- CuFe2S3 (Pnma, 24 atoms per cell, single crystal, 293 K, single-crystal X-ray diffraction): volume of the unit cell (measured) 448 Å³